Q: What does DFT (PBEsol) give for Mg2PI (R-3m)?
A: The long-wavelength refractive index (mean over directions) is 2.750.

Task: estimate the DFT (PBEsol) result for NbAl (I41/amd).
Answer: density of states within about 0.2 eV of the Fermi level 0.544 states/eV per atom, mean Fermi velocity 4.335 10⁵ m/s, shear modulus (Hill average) 61.14 GPa, Young's modulus (Hill average) 161.8 GPa, elastic constant C11 195.9 GPa and elastic constant C12 162.9 GPa

Task: estimate the r2SCAN+rVV10 result for GaAlWO6 (P42nm).
Answer: volume 10 Å³/atom

Task: estimate the r2SCAN+D3(BJ) result for V_Al^× (next to 1 Al and 3 S) in ordered AlSe0.5S0.5 (P-6m2) (32-atom supercell, referenced to the pure elements) (remark: doubtful: it includes the strain energy of another functional's geometry).
Answer: formation energy 3.4 eV

Q: What does DFT (r2SCAN) give for Rb2PdF6 (Fm-3m)?
A: The formation energy is -2.3 eV/atom.

Experimentally, Ga0.5In0.5N (alloy, wurtzite, P63mc) has a band gap of 1.75 eV (film, 295 K, optical absorption).
Task: estimate the HSEsol result for ordered Ga0.5In0.5N (P3m1).
Answer: calculated band gap 1.4 eV

Task: estimate the DFT (PBE) result for Ba2Ge (Fm-3m).
Answer: net magnetic moment 0.0 μB/atom

Q: What does r2SCAN+D4 give for (PCl4)(TeCl5) (P4/n)?
A: The formation energy is -0.8 eV/atom.

Task: estimate the PET-MAD, harmonic (on a structure that the potential relaxed and DFT didn't) result for RbAgCd3Te4 (Cm) (element: Rb).
Answer: lowest optical phonon at Γ (negative if imaginary) by a learned potential 5 cm⁻¹, highest phonon at Γ without the LO shift by a learned potential 169 cm⁻¹, lowest phonon among the waves that double the cell (negative if imaginary) by a learned potential -10 cm⁻¹, most imaginary phonon (negative, or 0 if there is none) by a learned potential -10 cm⁻¹ and top of the phonon spectrum by a learned potential 177 cm⁻¹

Task: estimate the r2SCAN+rVV10 result for a neutral Ge vacancy in GeC2Si5 (Amm2) (32-atom cell) (remark: doubtful: the average over energy may be far from the value at the Fermi level itself, and can even change the other way).
Answer: density of states within about 0.4 eV of the Fermi level 0.154 states/eV per atom

Q: What does hybrid DFT (HSE06) give for In substituting for Sn (next to 2 S and 4 Se) in a sheet of Sn2GeSSe5 (16.7% In)?
A: The largest spin moment on one atom is 0.286 μB.

Task: estimate the DFT (r2SCAN) result for GdSb2O4I (P4/mmm).
Answer: formation energy -2.0 eV/atom